{"compound": "CsNa2Bi", "space_group": "P63/mmc", "method": "r2SCAN+rVV10", "bulk modulus [GPa]": 16}
{"compound": "MnIn3P4", "space_group": "I-42m", "method": "r²SCAN", "formation energy [eV per atom]": -0.30}
{"compound": "antifluorite Li2S", "space_group": "Fm-3m", "system": "+1.5% [110]/[001] shear strain", "method": "GGA-PBE", "energy relative to the unstrained cell [meV/atom]": 0.366, "shear stress [GPa]": 0.502}
{"compound": "CrVO3", "space_group": "P21/c", "method": "r2SCAN+U", "density [g/cm³]": 5.05, "energy above competing phases [meV/atom]": 1}
{"compound": "Sn4S7Se", "space_group": "R3m", "system": "P substituting for S (site 2 of 3), 1 in 14", "method": "PW91", "calculated widest gap near the Fermi level [eV]": 0.445, "calculated gap between filled and empty levels [eV]": 0.000}
{"compound": "LiAlGeO4", "space_group": "I-4", "method": "GGA-PBEsol", "density [g/cm³]": 3.317, "mean distance to the nearest neighbour [Å]": 1.802, "lattice constant a [Å]": 4.572, "lattice constant c [Å]": 8.170, "mean distance from the Al site to its 4 nearest neighbours [Å]": 1.762}
{"compound": "CuRhO2", "space_group": "R-3m", "system": "same cell size and shape as NaRhO2", "method": "GGA-PBEsol", "mean distance to the nearest neighbour [Å]": 2.155, "mean distance from the Cu site to its 6 nearest neighbours [Å]": 2.321}
{"compound": "Ni2ZrAl", "space_group": "P63/mmc", "system": "no spin", "method": "r²SCAN", "density [g/cm³]": 6.80, "cohesive energy [eV/atom]": 5.26, "states at Fermi level [per eV per atom]": 0.789}
{"compound": "Na2PtI6", "space_group": "Fm-3m", "method": "r²SCAN", "formation energy [eV per atom]": -0.66}
{"compound": "Ba2Rh3Bi", "space_group": "R-3m", "method": "r²SCAN", "density [g/cm³]": 9.62, "energy above competing phases [meV/atom]": 178, "cohesive energy [eV/atom]": 4.14, "states at Fermi level [per eV per atom]": 0.48}
{"compound": "Al2BAs3", "space_group": "P3m1", "method": "GGA-PBEsol", "remark": "without LO-TO splitting", "highest zone-center phonon frequency [cm⁻¹]": 629}
{"compound": "NaMgSb", "space_group": "P4/nmm", "method": "HSEsol", "volume [Å³ per atom]": 27.0, "experiment": "volume 27.57 Å³/atom (diffraction)"}
{"compound": "LiCa3Ag2P3", "space_group": "Amm2", "method": "HSE", "calculated band gap [eV]": 1.18}
{"compound": "KFeSe2", "space_group": "C2/c", "method": "r2SCAN+rVV10", "formation energy [eV per atom]": -0.91}
{"compound": "BaSrCrO3", "space_group": "Imm2", "method": "CHGNet 0.3.0 (machine-learned potential)", "remark": "not the ground state; doubtful: it relaxed to a cell whose proportions differ from the given one's by over 8%", "lowest optical phonon at the zone centre (negative if imaginary) [cm⁻¹]": 64.70}
{"compound": "Sb4SeS5", "space_group": "P1", "method": "HSE", "calculated band gap [eV]": 1.97}
{"compound": "ordered Mg0.5Hg0.5S", "space_group": "P-4m2", "method": "GGA-PBEsol", "elastic constant C13 [GPa]": 51.66, "elastic constant C33 [GPa]": 64.85, "elastic constant C44 [GPa]": 24.03, "Poisson's ratio (Hill average)": 0.371, "longitudinal speed of sound in a polycrystal [km/s]": 3.998, "transverse speed of sound in a polycrystal [km/s]": 1.809}
{"compound": "La2TaN3S", "space_group": "P4/nmm", "method": "GGA-PBE", "density [g/cm³]": 7.54, "energy above competing phases [meV/atom]": -75, "cohesive energy [eV/atom]": 6.69}
{"compound": "cuprite Cu2O", "method": "PET-OMAD-S+D3(BJ) (machine-learned potential)", "volume [Å³ per atom]": 12.2, "experiment": "volume 12.96 Å³/atom (diffraction)"}
{"compound": "SnPbSi", "space_group": "Pm", "method": "PET-MAD-S 1.6 (machine-learned potential)", "lowest optical phonon at the zone centre (negative if imaginary) [cm⁻¹]": 27.18}
{"compound": "TiAuAl", "space_group": "P63/mmc", "system": "NSP calculation", "method": "r²SCAN", "volume [Å³ per atom]": 16.2}
{"compound": "Mo2OsB2", "space_group": "Pnnm", "method": "r²SCAN", "formation energy [eV per atom]": -0.37}
{"compound": "Na3La2YGe3", "space_group": "Amm2", "method": "r²SCAN", "density [g/cm³]": 4.71, "cohesive energy [eV/atom]": 3.54, "states at Fermi level [per eV per atom]": 0.06}
{"compound": "K5LaTe8", "space_group": "I-4", "method": "r2SCAN+rVV10", "formation energy [eV per atom]": -1.05}